Computed values

formula; space group; system; functional; remark; result; measured
NaScS₂; R-3m, rhombohedral; -; DFT-r2SCAN; -; K0 57 GPa; -
InGaO₃; Cm, monoclinic; neutral In monovacancy (VIn) (6-fold site), supercell size: 30 atoms, reference: pure elements; r2SCAN+rVV10; doubtful: it includes the strain energy of another functional's geometry; ΔEf 9.40 eV; -
Si₂Cl₃F; Cm, monoclinic; -; r2SCAN+rVV10; -; net magnetic moment μ 0.00 μB per atom; -
HfSnS₃ (001); Pnma, orthorhombic; -; r2SCAN+rVV10; -; surface energy per unit area 0.22 J m-2; -
TiS; P-6m2, hexagonal; -; DFT-r2SCAN; -; "ρ 4.47 g cm⁻³; energy above the convex hull of competing phases -124 meV per atom; crystal binding energy relative to isolated atoms 5.47 eV/atom; DOS at the Fermi level 0.15 per eV per atom"; TiS (rhombohedral, high temperature form): density 4.5 g/cm³
CaPtGe; Pnma, orthorhombic; -; DFT-r2SCAN; -; volume 19.6 Å³ per atom; volume 19.59 Å³/atom (diffraction)
CsBaRh4Ge4; Cmmm; -; DFT-r2SCAN; -; net magnetic moment μ 0.00 μB per atom; -
corundum-type In₂O₃; -; under biaxial strain of +2% in the (0001) plane; DFT-PBE; doubtful; static dielectric constant ε0 15.1; -
LaRh₂Ga₃; P6/mmm, hexagonal; -; DFT-PBE; -; "ρ 8.39 g cm⁻³; energy above the convex hull of competing phases 15 meV per atom; crystal binding energy relative to isolated atoms 4.66 eV/atom; DOS at the Fermi level 0.62 per eV per atom"; -
Cs₂AgBiCl₆ double perovskite; Fm-3m, cubic; under 4 GPa pressure; DFT-PBEsol; -; lowest optical phonon frequency at Γ (imaginary shown as negative) -36.54 cm-1; -
LiBiBr₄; C2/m, monoclinic; two-dimensional structure, 2-layer stack; PET-OMAD-S+D3(BJ) (machine-learned potential); -; cleavage energy Ecl 0.32 J m-2; -
NaAlGeO4; P63; -; r2SCAN+rVV10; -; volume 13.0 Å³ per atom; -
SnGe; P3m1, trigonal; Pb atom occupying a Ge lattice site (PbGe) (site 1 of 3), 1 out of 12; DFT-PBEsol; -; density of states within about 0.4 eV of the Fermi energy 0.162 states/eV per atom; -
NbMo3; P2/m; -; DFT-r2SCAN; -; lowest optical phonon frequency at Γ (imaginary shown as negative) 175.5 cm-1; -
SnSi₅C₆; P3m1, trigonal; under biaxial strain of +2.25% in the (0001) plane; GFN1-xTB (tight binding); -; volume 12.0 Å³ per atom; -
RaPtHgIn₂; I4mm, tetragonal; -; r2SCAN+rVV10; -; "ρ 10.48 g cm⁻³; energy above the convex hull of competing phases 43 meV per atom; crystal binding energy relative to isolated atoms 3.34 eV/atom; DOS at the Fermi level 0.64 per eV per atom"; -
Ca3PbN; Pm-3m; -; DFT-PBEsol; -; "ρ 4.93 g cm⁻³; DOS at the Fermi level 0.83 per eV per atom"; -
GaBAs₂; P-4m2, tetragonal; under biaxial strain of -2% in the (001) plane; DFT-PBE; -; theoretical bandgap energy 0.15 eV; -
YGaS₃; R3m, rhombohedral; -; r2SCAN+rVV10; -; volume 23.2 Å³ per atom; -
InAlNSb; Cm, monoclinic; lattice fixed to that of InGaNSb; DFT-PBE; -; "density of states within about 0.2 eV of the Fermi energy 0.354 states/eV per atom; average band velocity magnitude at EF 5.329 10⁵ m/s"; -
PdTeBr₆; C2/c, monoclinic; -; r2SCAN+rVV10; -; net magnetic moment μ 0.00 μB per atom; -
Co₂GeS₄; P-42m, tetragonal; -; DFT-r2SCAN; -; net magnetic moment μ 0.00 μB per atom; -
LiBiPb2O6; P4/mmm; -; MACE-MPA-0 (machine-learned potential); -; volume 15.3 Å³ per atom; -
BiBr₃; C2/m, monoclinic; -; DFT-HSE06; -; theoretical bandgap energy 3.45 eV; -
CsInTe₂; I4/mcm, tetragonal; -; r2SCAN+rVV10; -; "ρ 5.38 g cm⁻³; energy above the convex hull of competing phases -73 meV per atom; crystal binding energy relative to isolated atoms 3.03 eV/atom"; -
IrCu; P-6m2; -; PET-MAD-S 1.6 (machine-learned potential); -; formation energy from the elements 0.09 eV/atom; -
ScInAlN₃; P3m1, trigonal; -; DFT-PBEsol; -; Debye temperature derived from elastic moduli 695.7 K; -
CaMgS₂; P4/mmm, tetragonal; -; PET-MAD-S 1.6 (machine-learned potential); -; enthalpy of mixing ΔH_mix from the Fm-3m end members CaS and MgS 76.54 meV per atom; -
ScNi₂Si₂; I4/mmm, tetragonal; -; DFT (LDA); -; density of states within about 0.2 eV of the Fermi energy 0.691 states/eV per atom; -
KMgBi; P4/nmm, tetragonal; -; DFT-HSE06; -; theoretical bandgap energy 1.05 eV; band gap 0.02 eV (single crystal, 5.2 K, scanning tunnelling spectroscopy)
Na₇LiSe₄; P-43m, cubic; -; DFT (LDA); doubtful; hole conductivity effective mass (directional harmonic mean) 0.715 m₀; -
Th₃PbSb₂; P-3m1, trigonal; -; DFT-PBEsol; -; formation energy from the elements -0.68 eV/atom; -